The measured first ionization potential of bismuth is 7.29 eV.

For Bk, the first ionization potential is 6.20 eV.